{"formula": "blue gold (AuIn₂)", "case": "(001) biaxial strain, ε = +0.8%", "xc": "DFT (PBEsol)", "DOS within ~0.2 eV of EF [states/eV per atom]": 0.345, "average vF [10⁵ m/s]": 11.49, "direction-averaged ωp [eV]": 7.343, "ωp (basal plane) [eV]": 7.380, "unscreened plasma frequency along c [eV]": 7.269, "direction-averaged resistivity scaling figure of merit (ρ0λ) [10⁻¹⁶ Ω m²]": 11.22}
{"formula": "Cu", "sg": "Fm3̄m", "case": "+3% strain along [111], no Poisson relaxation", "xc": "r2SCAN meta-GGA", "DOS within ~0.2 eV of EF [states/eV per atom]": 0.289, "average vF [10⁵ m/s]": 11.34, "direction-averaged ωp [eV]": 9.129, "ωp (basal plane) [eV]": 9.145, "unscreened plasma frequency along c [eV]": 9.098, "direction-averaged resistivity scaling figure of merit (ρ0λ) [10⁻¹⁶ Ω m²]": 6.725, "measured": "unstrained Cu (Fm-3m): plasma energy 9.04 eV (unscreened Drude value), plasma energy 8.88 eV (Drude fit to measured dielectric function), plasma energy 8.8 eV (Drude fit to optical data)"}
{"formula": "alpha-Al", "case": "(110) biaxial strain, ε = +1%", "xc": "DFT (PBEsol)", "DOS within ~0.2 eV of EF [states/eV per atom]": 0.406, "average vF [10⁵ m/s]": 14.40, "direction-averaged ωp [eV]": 12.40, "direction-averaged resistivity scaling figure of merit (ρ0λ) [10⁻¹⁶ Ω m²]": 5.065, "measured": "unstrained Al (Fm-3m): plasma energy 12.3 eV (Drude fit to optical data), product of resistivity and mean free path 7.6 10⁻¹⁶ Ω m² (single crystal, by Fuchs' model, residual resistivity against thickness)"}
{"formula": "TaW₃", "sg": "Pm3̄m", "xc": "DFT-LDA", "DOS within ~0.2 eV of EF [states/eV per atom]": 1.374, "average vF [10⁵ m/s]": 3.695}
{"formula": "AgAl₃", "sg": "I4/mmm", "xc": "DFT (PBE)", "DOS within ~0.2 eV of EF [states/eV per atom]": 0.322, "average vF [10⁵ m/s]": 13.70}
{"formula": "VTiSi₄", "sg": "F222", "case": "lattice parameters set to HfTiSi₄ values", "xc": "r2SCAN meta-GGA", "DOS within ~0.2 eV of EF [states/eV per atom]": 0.352, "direction-averaged ωp [eV]": 3.625, "direction-averaged resistivity scaling figure of merit (ρ0λ) [10⁻¹⁶ Ω m²]": 20.70}
{"formula": "CoHf", "case": "thin film exposing the (110) face, slab thickness of about 9 Å", "xc": "DFT (PBEsol)", "DOS within ~0.2 eV of EF [states/eV per atom]": 0.674}
{"formula": "Cu3Ni", "sg": "P-6m2", "case": "on the lattice of Ru3Ni", "xc": "DFT-LDA", "DOS within ~0.2 eV of EF [states/eV per atom]": 0.631, "average vF [10⁵ m/s]": 4.622}
{"formula": "famatinite Cu₃SbS₄", "case": "under 12 GPa", "xc": "DFT (PBE)", "DOS within ~0.2 eV of EF [states/eV per atom]": 0.148}
{"formula": "TiRuCN", "sg": "P4/mmm", "xc": "WC", "DOS within ~0.2 eV of EF [states/eV per atom]": 0.843, "average vF [10⁵ m/s]": 3.377, "spin polarization P close to the Fermi level [%]": -6.83, "largest local spin magnetic moment μ_spin [Bohr magnetons]": 0.166}
{"formula": "ordered W₀.₂₅Mo₀.₇₅", "sg": "C2/m", "xc": "rev-vdW-DF2", "DOS within ~0.2 eV of EF [states/eV per atom]": 0.562}
{"formula": "W", "sg": "Im3̄m", "case": "(001) biaxial strain, ε = -3%", "xc": "DFT (PBE)", "DOS within ~0.2 eV of EF [states/eV per atom]": 0.475, "average vF [10⁵ m/s]": 8.257, "energy relative to the unstrained structure [meV per atom]": 55.65, "mean in-plane stress σ∥ (positive = tensile) [GPa]": -18.68, "direction-averaged ωp [eV]": 8.264, "ωp (basal plane) [eV]": 8.360, "measured": "unstrained W (Im-3m): plasma energy 7 eV (infrared surface-wave interferometry)"}